formula, symmetry, case, observed, functional, remark, result
thortveitite-type Sc2Ge2O7, C2/m, -3% biaxial strain in the (100) plane, -, r²SCAN+D3(BJ)-ATM, -, calculated band gap 5.1 eV
Sn4Se3S, C2, -, -, optB88-vdW, doubtful: it includes the strain energy of another functional's geometry, E_form -0.3 eV atom⁻¹
Nb2VCo9, P4/mmm, -, -, r²SCAN+SOC, -, local orbital moment on Nb for spin quantisation along the c axis -0.005 μB; local orbital moment on V for spin quantisation along the c axis -0.015 μB; orbital magnetic moment of niobium with spins along the a axis -0.006 μB; orbital magnetic moment of vanadium with spins along the a axis -0.012 μB
w-boron arsenide, -, -, BAs (F-43m): volume 13.63 Å³/atom (diffraction), r²SCAN, -, atomic volume 14 Å³/atom
largely disordered AlMg/amorphous HfO2, -, -, -, r²SCAN with HSE06 band edges, a learned potential made the glass; doubtful, φBp 4.606 eV
Ag2B2S3Se, C2, "Te substituting for S (site 2 of 2), 1 in 12", -, r²SCAN, -, ΔE_sub 1.4 eV
Co3NiCu2, P-6m2, -, -, EAM (force field), -, atomic volume 11 Å³/atom
Sr2Ti2Sb2OF2, I4/mmm, "F 1s core level, reference: LiF, in space group 225", -, r²SCAN, -, core-level shift (CLS) 4.04 eV; initial-state shift 5.75 eV; BE shift due to core-hole screening -1.71 eV
Pt6CuZn3, P21/m, -, -, r²SCAN, -, Vzz(Cu) -0.36 ×10²¹ V/m²; magnitude of CQ(Cu) 1.92 MHz; highest-frequency Cu NQR line 0.963 MHz
Y5Ru3, I4/mcm, -, -, r²SCAN, -, wavelength of the reflectance dip 560 nm; R_min at the reflectivity dip 53 %
TaNb2In, P4/mmm, -, -, r²SCAN, -, ε2^inter(3 eV) 17; ε2^inter(5 eV) 9.4
Mn2FeAlO6, P1, -, -, r²SCAN+U, -, second-order elastic constant C45 -4.7 GPa; second-order elastic constant C46 -5.0 GPa; second-order elastic constant C56 5.4 GPa
Ni6AlB3, Cmc21, -, -, r²SCAN, -, atomic volume 10 Å³/atom
NbNiSi, P4/nmm, -, -, HISS+SOC, -, mean density of states in a window of roughly ±0.2 eV centred on EF 0.569 states/eV per atom
rocksalt thallium iodide, -, -, "TlI (Cmcm): cohesive energy 2.1 eV per atom, formation enthalpy -123.9 kJ/mol, or -0.6421 eV/atom (298 K); TlI (yellow, Cmcm): density 7.09 g/cm³", r²SCAN+rVV10, -, energy above the hull (EAH) 20 meV atom⁻¹; cohesive energy per atom 2.61 eV atom⁻¹; density 6.55 g/cc; ΔHf (incl. SOC) -0.619 eV atom⁻¹
C12H17Cl3N2Pd, P-1, -, -, r²SCAN+rVV10, -, occupation n_2p per N atom 3.3; centroid of the occupied N 2p PDOS (E_VBM = 0) -4.92 eV; occupation n_1s per H atom 0.7; centroid of the occupied H 1s PDOS (E_VBM = 0) -5.29 eV; occupation n_4d per Pd atom 8.8; centroid of the occupied Pd 4d PDOS (E_VBM = 0) -1.29 eV
Y3Rh2AuZn3, P-62m, -, -, r²SCAN, -, electronic DOS at the Fermi energy 0.45 per eV per atom
Bi10Mo3O24, C2, "O vacancy defect (Vac_{O}), Wyckoff position 4c at (0.11, 0.76, 0.42)", -, HSE, further charges may be stable, transition level (+2/0) above Ev 2.87 eV; transition level (+2/0) below Ec 0.94 eV; acceptor level (0/-1) above Ev 3.10 eV; acceptor level (0/-1) below Ec 0.71 eV
Zr2TaIr, P42/mmc, -, -, r²SCAN, -, electron-phonon resistivity at 300 K 78 μΩ cm
amorphous silicon lanthanum zirconium oxide (Si0.52La0.25Zr0.23O1.875), -, -, -, r²SCAN+rVV10, a learned potential made the glass, harmonic cV at 100 K 0.202 J g⁻¹ K⁻¹; harmonic cV at 150 K 0.301 J g⁻¹ K⁻¹; harmonic cV at 200 K 0.379 J g⁻¹ K⁻¹; harmonic cV at 250 K 0.441 J g⁻¹ K⁻¹; harmonic cV at 300 K 0.489 J g⁻¹ K⁻¹; harmonic cV at 400 K 0.558 J g⁻¹ K⁻¹
Rb3Mo10N15, Amm2, -, -, r²SCAN, -, modulus of elasticity in shear 57 GPa; E-modulus 154 GPa
CuNiIn3, P3m1, -, -, r²SCAN, -, "mean density of states in a window of roughly ±0.2 eV centred on EF 0.201 states/eV per atom; isotropically averaged Drude plasma energy 5.688 eV; bare in-plane plasma frequency ωp,ab 6.061 eV; intraband plasma frequency ωp (E ∥ c) 4.858 eV; direction-averaged ρλ 16.03 10⁻¹⁶ Ω m²; ab-plane ρ × λ 14.40 10⁻¹⁶ Ω m²"
Sr2PaScSb4, P2/m, -, -, HSE, -, calculated smallest valence-to-conduction band separation at the same k-point 0.45 eV; calculated Eg (with SOC) 0.30 eV; calculated smallest direct gap including spin–orbit coupling (SOC) 0.30 eV
ScCuBaTe2Se, Cmcm, "Dy dopant on a Cu site, in the growth that favours it most", -, r²SCAN+rVV10 with HSE06 band edges, further charges may be stable, formation energy at the VBM for charge state +2 1.42 eV; formation energy at the VBM for charge state +1 2.37 eV; formation energy at the VBM for charge state 0 3.36 eV